| Crystal | Space group | Case | experiment | Theory | V/N [Å³ per atom] |
|---|---|---|---|---|---|
| titanium diselenide (TiSe2) | P63mc, no. 186 | -0.8% isotropic strain within the (0001) plane | unstrained TiSe2 (P-3m1): volume 21.80 Å³/atom (diffraction) | LDA | 20.0 |
| ZnGeP1.25As0.75 | I-42d, no. 122 | configurationally random alloy | - | r²SCAN | 20.8 |
| ZnCdS2 | R3m, no. 160 | - | - | Stillinger-Weber (force field) | 22.2 |
| GaSc4Se2S | P2/m, no. 10 | - | - | r²SCAN | 20.0 |
| Zn2SiTe4 | I-4, no. 82 | - | - | r2SCAN+rVV10 | 29.1 |
| Rb3Ca2CuCl9 | C2/m | - | - | r2SCAN+rVV10 | 27.4 |
| Sn3Au3Li4Na2 | P3m1, no. 156 | - | - | r2SCAN+rVV10 | 18.4 |
| Mg5Mn2O8 | Immm | - | - | r2SCAN+U | 10.1 |
| GaMn4V5 | P4/mmm, no. 123 | - | - | r²SCAN | 13.6 |
| KNBr | C2/m | - | - | r2SCAN+rVV10 | 30.8 |
| Mg2ZnCdIn2 | P-4m2 | - | - | HSE12s | 24.0 |
| Ca3Ga3Si2TaO14 | P321 | - | volume 12.35 Å³/atom (diffraction) | SevenNet-0 (machine-learned potential) | 12.8 |